Calculated properties

HSE06 with spin–orbit coupling run on BiLa [Fm-3m] finished: intrinsic carrier density at room temperature = 3.6e+20 cm^-3, intrinsic carrier density at 600 K = 3.7e+20 cm^-3, intrinsic carrier density at 900 K = 4e+20 cm^-3
r2SCAN run on Ga2Mg8Ge [C2/m] finished: EFG Vzz (Ga) = 4.88 ×10²¹ V/m², asymmetry parameter of the electric field gradient at Ga = 0.34, magnitude of e²qQ/h at the Ga site = 20.2 MHz, highest zero-field quadrupole resonance frequency of the Ga nuclei = 10.3 MHz, EFG Vzz (Ge) = -4.41 ×10²¹ V/m², asymmetry parameter of the electric field gradient at Ge = 0.80
r2SCAN run on RhScSi [Pnma] finished: elastic shear modulus = 82.1 GPa, Young's modulus = 210 GPa, Poisson's ratio = 0.28, calculated density = 6.12 g/cm^3, bulk modulus = 158 GPa, A^U = 0.25
r2SCAN+U shifted to the HSE06 gap run on AmFe2Ra3O9 [P-3m1] finished: ordinary index no at 589 nm (E ⊥ c) = 2.23, real part of the refractive index for E ∥ c at 589 nm = 2.74
PBEsol run on Ga4In2Te5Se, iodine replacing tellurium (site 3 of 5) in a sheet, on 1 of 15 sublattice sites (remark: doubtful) finished: ΔE_sub = 0.46 eV
HSE06 run on SnCrSe3 [R-3] finished: calculated electronic band gap = 0.00 eV
r2SCAN run on Ir5Y6 [I4/mmm] finished: calculated density = 10.45 g/cm^3, E_hull (compound itself excluded from the hull) = 49 meV atom⁻¹, cohesive energy per atom = 6.30 eV per atom, density of states at the Fermi level = 0.41 per eV per atom
r2SCAN run on Pt3Co2Fe3 [Immm] finished: EFG Vzz (Co) = 0.55 ×10²¹ V/m², magnitude of e²qQ/h at the Co site = 5.56 MHz, highest zero-field quadrupole resonance frequency of the Co nuclei = 1.17 MHz
PBEsol run on PaSnGe [Cmcm] finished: net magnetic moment μ = 0.00 μ_B/atom
r2SCAN run on AgPd2S [P21/c] finished: mean Bader effective charge QB of Pd = 0.13 e, mean Bader effective charge QB of Ag = 0.10 e, mean Bader effective charge QB of S = -0.36 e
PBEsol run on CdPdMnTi [Pmmm], +0.75% (010) biaxial strain (remark: doubtful) finished: average DOS within approximately ±0.2 eV of the Fermi level = 0.833 states/eV per atom, average Fermi velocity = 2.674 10⁵ m/s, spin polarisation of the electronic states near the Fermi level = -50.36 %, highest spin moment of any atom = 2.487 μB, strain energy = 0.657 meV atom⁻¹, average in-plane stress (tensile positive) = 1.046 GPa
r2SCAN run on TmCuAl [P-62m] finished: single-crystal elastic constant C11 = 148 GPa, single-crystal elastic constant C12 = 57.0 GPa, single-crystal elastic constant C13 = 80.2 GPa, single-crystal elastic constant C33 = 121 GPa, single-crystal elastic constant C44 = 74.5 GPa
MACE-MPA-0 (machine-learned potential) run on SnAl5Fe4Mn2 [Imm2] finished: G_Hill = 51.30 GPa, aggregate Young's modulus Y (VRH) = 131.5 GPa, maximum zone-centre phonon frequency ω_max of the modelled cell = 329.1 cm^-1, mixing enthalpy with respect to Cmmm MnFe2Sn3 and Cmmm MnFe2Al3 = 11.39 meV atom⁻¹, VRH Poisson's ratio = 0.282, longitudinal sound velocity vl (polycrystalline) = 5.706 km s⁻¹
MACE-MPA-0 (machine-learned potential) run on CaSrGeO4 [Cmcm] finished: bulk modulus B0 = 130 GPa
HSE06 run on TaInF6 [P1] finished: high-frequency relative permittivity = 2.58, refr. index = 1.61, optical anisotropy Δn = 0.026, normal-incidence reflectivity from ε∞ = 0.054, electronic polarizability = 10.7 Å³ per formula unit
r2SCAN run on MoHoO4Br [P-1] finished: bulk modulus = 49.7 GPa
rVV10 run on C8H12N4 [P-1] finished: V/N = 9.2 A^3/atom; vs measured: volume = 9.86 Å³/atom (183 K, diffraction)
r2SCAN+rVV10 run on C6H10BF4N3O2 [P21] finished: mean Bader effective charge QB of C = 0.68 e, mean Bader effective charge QB of H = 0.33 e, mean Bader effective charge QB of B = 2.52 e, mean Bader effective charge QB of O = -1.28 e, mean Bader effective charge QB of N = -1.28 e, mean Bader effective charge QB of F = -0.86 e
r2SCAN run on WN2 [P63/mmc] finished: maximum local magnetic moment = 0.45 μB, net magnetization = 0.00 T, abs((N_↑ − N_↓)/(N_↑ + N_↓)) at EF = 0.00 %, FM stabilisation energy against the most favourable competing order = -23.4 meV per magnetic atom
r2SCAN run on Au6YSi2 [P4/mmm] finished: reflectivity (450 nm) = 50 %, reflectivity (550 nm) = 51 %, reflectivity (633 nm) = 58 %, reflectivity (650 nm) = 60 %
r2SCAN+rVV10 run on PuCaLi2Cl8 [P-1] finished: energy above hull (E_hull) = 47 meV atom⁻¹, cohesive energy per atom = 3.90 eV per atom, calculated density = 3.09 g/cm^3, ΔEf with SOC = -2.270 eV per atom
r2SCAN with spin–orbit coupling run on Pt12Pd3Ru [P4/mmm] finished: magnetocrystalline anisotropy K = -1.80 MJ/m³, magnetocrystalline anisotropy energy = -2.7 meV per magnetic atom, spin contribution to the magnetization = 0.24 T
phonons alone in r2SCAN, at 300 K run on BeTiSi [Pnma], spin-orbit: if heavy finished: phonon contribution to the electrical resistivity at room temperature = 22.39 uOhm cm, electron MFP at room temperature (r²SCAN, incl. SOC correction if any) = 11.5 nm
r2SCAN run on SnCo2P [Pmmn] finished: ωp = 4.04 eV, √⟨v_F²⟩ = 4.55 ×10⁵ m/s, figure of merit ρ0λ = 16.0 ×10⁻¹⁶ Ω m², ħω_p,min = 3.58 eV, maximum plasma frequency = 4.79 eV, electrical resistivity times electron mean free path (ρ·λ) for transport along the best axis = 11.1 ×10⁻¹⁶ Ω m²